DFT results

- AgNa₃Np₂Te₆ (space group No. 12): r2SCAN+rVV10 mean Bader basin volume (Na) 10.1 Å³, mean Bader basin volume (Ag) 21.9 Å³, mean Bader basin volume (Np) 22.1 Å³, mean Bader basin volume (Te) 45.6 Å³
- GaIn₃Sn₂ (space group No. 65): r2SCAN nearest neighbours (In–Ga) 2.89 Å, nearest neighbours (Ga–Sn) 3.04 Å, nearest neighbours (In–In) 3.10 Å
- YCoGa (space group Pnma), (101) surface, ending in Y over YGa: r2SCAN surface energy 1.1 J/m²
- eta-Ni₃Ti (space group No. 194), Ni–Ti exchange defect, charge: 0: r2SCAN energy to exchange two nearby atoms 2.48 eV
- Cs₂KNpO₄ (space group No. 10): r2SCAN computed least direct gap 1.31 eV, computed band gap with spin-orbit coupling 0.98 eV
- SrPd4O8 (space group R-3m): r2SCAN magnetic moment 0.0 μB per atom
- L10 CoPt, +2.4% uniaxial strain along [110]: MACE-MPA-0 (machine-learned potential) volume 14 Å³ per atom; vs expt.: unstrained CoPt (P4/mmm): volume = 13.34 Å³/atom (diffraction)
- Cl₄CuK₂Tl (space group No. 63): r2SCAN+rVV10 field gradient Vzz (K) 1.15 ×10²¹ V/m², field gradient's asymmetry (K) 0.86, quadrupole coupling size (K) 1.67 MHz, highest NQR line (K) 0.934 MHz, field gradient Vzz (Tl) 2.47 ×10²¹ V/m², field gradient's asymmetry (Tl) 0.37